Task: estimate the PET-OMAD-S (machine-learned potential) result for In2Al3N3P2 (R3m, No. 160) (-3% [0001] uniaxial strain).
Answer: average volume per atom 15.6 Å³/atom

Task: estimate the r2SCAN+rVV10 result for TlBSe2S (Cc, No. 9).
Answer: average volume per atom 22.9 Å³/atom

Task: estimate the r2SCAN+SOC result for CsRbHg2Bi2 (P4mm).
Answer: average volume per atom 39.8 Å³/atom

Q: What does hybrid DFT (HSE06) give for Ag3SO4F (P-43m, No. 215) (-1% [110] uniaxial strain)?
A: The average volume per atom is 14.4 Å³/atom.

Q: What does rev-vdW-DF2 give for triclinic NbS3?
A: The average volume per atom is 19.0 Å³/atom.

Q: What does r2SCANh give for LiSiSe2 (P-1, No. 2)?
A: The average volume per atom is 23.2 Å³/atom.

Q: What does DFT (r2SCAN) give for CaFeOSe (Pnma, No. 62)?
A: The average volume per atom is 18.8 Å³/atom.

Q: What does HISS give for Y2C electride (R-3m)?
A: The average volume per atom is 23.1 Å³/atom.
When it is measured, the volume is 22.71 Å³/atom (diffraction).

Task: estimate the DFT (r2SCAN) result for wurtz-kesterite Li2CoSnS4.
Answer: average volume per atom 21.2 Å³/atom
Measurements on Li2CoSnS4 (Pc) find a volume of 21.15 Å³/atom (296 K, diffraction).

Q: What does DFT (r2SCAN) give for LiCuGa2Se4 (I-42m, No. 121)?
A: The average volume per atom is 22.3 Å³/atom.

Task: estimate the hybrid DFT (HSE06) result for Li4Mn3Sn2O9 (P63cm, No. 185).
Answer: average volume per atom 10.9 Å³/atom

Q: What does DFT-PBEsol give for A15 Ti3Pt?
A: The average volume per atom is 15.5 Å³/atom.
When it is measured, the volume is 15.91 Å³/atom (diffraction).

Task: estimate the DFT (r2SCAN) result for Ba10Ta10O21N9 (Pmmm).
Answer: average volume per atom 13.8 Å³/atom

Task: estimate the MACE-MPA-0 (machine-learned potential) result for Pr2HfN2S2 (I4/mmm).
Answer: average volume per atom 18.4 Å³/atom

Task: estimate the r2SCAN+U result for LaCo2AlO5 (P1).
Answer: average volume per atom 10.7 Å³/atom

Task: estimate the DFT (r2SCAN) result for NiAuCu2 (R3m, No. 160).
Answer: average volume per atom 13.0 Å³/atom